ZnV2O6 (P-1) by r²SCAN, quasi-harmonic to first order, at constant pressure, with the electrons' part, if any -> heat capacity at constant pressure at 300 K (r2SCAN) 166.5 J/(mol K)
rock-salt PbSe (Fm-3m) by PET-OMAD-S (machine-learned potential) -> linear CTE α_avg (300 K) 22.04 ppm/°C, overall Grueneisen parameter (T = 300 K) 2.196, C_p at 300 K 51.36 J/(mol K), entropy at 298.15 K 105.38 J/(mol K) [experiment: linear thermal expansion coefficient = 19.4 10⁻⁶/K (295 K), Grüneisen parameter = 2 (powder, 298 K, thermodynamic), heat capacity = 50.2 J/(mol K), standard entropy = 102.5 J/(mol K) (clausthalite, 298.15 K)]